First-principles data

AlInP2 (space group P-4m2, tetragonal), -3% biaxial strain in the (100) plane by r2SCAN → volume 22.1 Å³/atom
CaMg3 (space group Pm-3m, cubic) by HSEsol → volume 26.9 Å³/atom
LaY6LuSi8 (space group Cm) by PBEsol → volume 21.4 Å³/atom
Sr2YMg9 (space group R-3m) by r2SCAN → volume 28.0 Å³/atom
RhZr (space group Cmcm, orthorhombic) by r2SCAN → volume 18.0 Å³/atom [expt.: RhZr (Pm-3m): volume 17.89 Å³/atom (diffraction)]
zinc metasilicate (space group R3c, rhombohedral) by MACE-MPA-0 (machine-learned potential) → volume 8.7 Å³/atom [expt.: ZnSiO3 (C2/c): volume 11.05 Å³/atom (diffraction)]
O2Sc3Se2 (space group C2/m, monoclinic) by r2SCAN → volume 17.1 Å³/atom
N4NbTi3 (space group R3m, rhombohedral) by r2SCAN → volume 9.9 Å³/atom
AgInSSe (space group P3m1, trigonal), 3 + 3 superlattice by r2SCAN → volume 21.2 Å³/atom
O6SbVY (space group Cc, monoclinic) by r2SCAN+U → volume 12.4 Å³/atom
GeS4 (space group P-4, tetragonal) by r2SCAN+rVV10 → volume 23.0 Å³/atom
montebrasite (AlHLiO5P) by r2SCANh → volume 8.9 Å³/atom [expt.: volume 8.90 Å³/atom (diffraction)]